We ran LDA on In1 La2 Ni2 (space group P4/mbm) (+1.2% (100) biaxial strain) and found that its volume is 21.2 Å³ per atom.
When Ag3 Sc2 Se6 Sn1 (space group C2/m) is calculated with r2SCAN, the volume is 22.5 Å³ per atom.
We ran r2SCAN on GdO2 (space group C2/m) and found that its volume is 13.4 Å³ per atom.
We ran r2SCAN on W2Co21B6 (space group Fm-3m) and found that its volume is 9.7 Å³ per atom. Measurements on it find a volume of 9.97 Å³/atom (diffraction).
When ordered InI0.5Br0.5 (space group C2/m) is calculated with r2SCAN+D3(BJ) (remark: doubtful: it relaxed to a cell whose proportions differ from the given one's by over 8%), the volume is 39.5 Å³ per atom.
We ran r2SCAN on Dy1 O6 Sm3 (space group R-3) and found that its volume is 16.0 Å³ per atom.
We ran PET-OMAD-S (machine-learned potential) on Mo3 Ta1 W2 (space group Cmm2) and found that its volume is 15.8 Å³ per atom.
We ran r2SCAN+rVV10 on ordered TiAuCuIn0.5Al0.5 (space group P-4m2) and found that its volume is 15.6 Å³ per atom.
We ran r2SCAN on N3 Ti2 Zr2 (space group C2/m) and found that its volume is 12.3 Å³ per atom.
We ran MACE-MPA-0 (machine-learned potential) on C3 Hf1 Nb1 V1 (space group P3m1) and found that its volume is 11.0 Å³ per atom.
When Ba1 H6 K1 Y1 (space group F-43m) is calculated with r2SCAN, the volume is 18.4 Å³ per atom.
We ran r2SCAN on Ag9 Ca1 In2 (space group R-3m) and found that its volume is 20.2 Å³ per atom.
We ran PBEsol on MgMnTeO6 (space group P312) (at 4 GPa) (remark: not the ground state) and found that its volume is 10.4 Å³ per atom.
When O8 Si1 Ti1 Zr2 (space group Imm2) is calculated with r2SCAN, the volume is 10.9 Å³ per atom.
We ran r2SCAN+rVV10 on Br8 Cs1 H2 Re1 (space group C2/m) and found that its volume is 29.7 Å³ per atom.
When ordered InP0.2As0.8 (space group I-4) (under 3 GPa pressure) is calculated with PET-OMat-S (machine-learned potential), the volume is 27.5 Å³ per atom.